Simulation summary

Crystal & Space group & System & Functional & Remark & Result & experimental value \\
\hline
La$_{3}$AlN & No. 194 & (21$\bar{3}$0) surface & r2SCAN & - & work function φ 2.74 eV & - \\
SrMn(CO$_{3}$)$_{2}$ & No. 2 & - & r2SCAN+U & - & formation energy per atom -2.19 eV/atom & - \\
SnGeO4 & Cmmm & (100) surface & r2SCAN & - & surface energy 1.35 J m⁻² & - \\
RbAgCdTe$_{2}$ & No. 119 & - & r2SCAN+rVV10 & - & electron band mass 0.18 m_e & - \\
TlCaCl$_{3}$ & No. 63 & - & r2SCAN+rVV10 shifted to the HSE06 gap & - & optical absorption edge at 1 μm⁻¹ (direct transitions only) 5.29 eV; theoretical onset–gap separation (E$_{onset}$ − E$_{gap}$) 0.25 eV; optical absorption edge at 10 μm⁻¹ (direct transitions only) 5.74 eV; direct optical absorption coefficient α at λ = 589 nm 0.00 per μm; theoretical maximum power conversion efficiency of a 0.5 μm thick solar cell from direct absorption 0.0 % & - \\
double perovskite Ba2MgUO6 & - & - & PBEsol & - & theoretical bandgap energy 2.11 eV & - \\
K$_{2}$CaCdSb$_{2}$ & No. 115 & - & DD-r2SCANH & - & theoretical bandgap energy 1.67 eV & - \\
Cs$_{4}$RbPu$_{3}$O$_{12}$ & No. 139 & - & r2SCAN+U & - & net spin magnetic moment including spin–orbit interaction 2.89 μB per formula unit & - \\
Na$_{7}$TlCl$_{8}$ & No. 123 & - & the study of doping limits (r2SCAN+rVV10, against HSE06's band edges) & - & p-type pinning energy relative to the VBM -0.62 eV; n-type Fermi-level pinning position below the conduction band edge 2.57 eV & - \\
Mg3As2 & Ia-3 & C on As's site, site 8a at 0 0 0, in the growth that favours it most & r2SCAN with HSE06 band edges & further charges may be stable & defect formation energy with E$_{F}$ halfway between the VBM and CBM 1.55 eV & - \\
L12 Pt$_{3}$Mg & - & - & AM05 & - & lowest ω$_{opt}$(Γ) (< 0 if imaginary) 123.5 cm-1 & - \\
Ca2SiAl & Cmcm & - & HSE12s & - & atomic volume 23.5 Å³ per atom & - \\
C16H15N3 & P-1 & - & HSE06 & - & theoretical E$_{g}$ (direct) 3.07 eV & - \\
Zn3CrN4 & Pmn21 & - & r2SCAN shifted to the HSE06 gap & - & theoretical onset–gap separation (E$_{onset}$ − E$_{gap}$) 0.49 eV; optical absorption edge at 10 μm⁻¹ (direct transitions only) 2.68 eV; direct optical absorption coefficient α at λ = 589 nm 0.00 per μm; theoretical maximum power conversion efficiency of a 0.5 μm thick solar cell from direct absorption 8.4 % & - \\
Li$_{2}$Mn$_{3}$I$_{8}$ & No. 166 & - & r2SCAN+rVV10 & - & maximum local magnetic moment 4.54 μB; spontaneous magnetization 0.00 T; energy by which FM order is favored over the best competing order -3 meV per magnetic atom & - \\
BaIn$_{6}$Bi$_{4}$ & No. 187 & - & r2SCAN+rVV10 & - & unscreened free-carrier plasma energy ħω_p 2.25 eV; unscreened plasma energy (minimum over polarisation directions) 2.15 eV; lowest-energy plasmon 10.76 eV; LSPR quality factor −ε′/ε″ (λ = 633 nm) 0.18; solar absorptance at zero transmittance 35 %; T$_{lum}$ (film thickness 10 nm) 14 % & - \\
WInAlO6 & P312 & (10-10) in-plane biaxial strain of +2% & r2SCAN & doubtful: two programs disagree under PBEsol & low-frequency dielectric constant 35.8 & - \\
Ge$_{5}$Si$_{2}$C & No. 156 & - & HISS & without LO-TO splitting & maximum zone-center phonon frequency (no LO-TO splitting) 787 cm-1 & - \\
ZrVC$_{2}$ & No. 194 & - & BLYP & - & formation energy per atom -0.61 eV/atom & - \\
Mn3Ni5 & Cmmm & -1% uniaxial strain along [010] & PBEsol & - & magnetic moment 1.63 μ_B/atom & - \\
Y$_{2}$FeAuC & No. 123 & - & r2SCAN & - & optical reflectivity R at 450 nm 48 %; optical reflectivity R at 550 nm 51 %; optical reflectivity R at 633 nm 47 %; optical reflectivity R at 650 nm 46 % & - \\
La$_{2}$ZnFeO$_{6}$ & No. 148 & at 300 K & r2SCAN+U & - & lattice contribution to the thermal conductivity 1.8 W/(m K); lattice thermal conductivity without isotope scattering 1.8 W/(m K); lattice thermal conductivity of a polycrystal with 100 nm grains 1.8 W/(m K); phonon thermal diffusivity D$_{ph}$ 0.63 mm²/s; ρc_v 2.90 MJ/(m³ K); heat-capacity-weighted anharmonic phonon linewidth as a percentage of frequency 7.1 & - \\
zircon-type LuVO$_{4}$ & No. 141 & -1.5% biaxial strain in the (001) plane & r2SCAN & - & atomic volume 12.6 Å³ per atom & unstrained LuVO4 (I41/amd): volume = 12.80 Å³/atom (298 K, diffraction) \\
CaFe2O4 & Cmcm & - & r2SCAN+U & - & averaged Ca self-IFC 159 N/m; averaged Fe self-IFC 225 N/m; averaged O self-IFC 173 N/m & - \\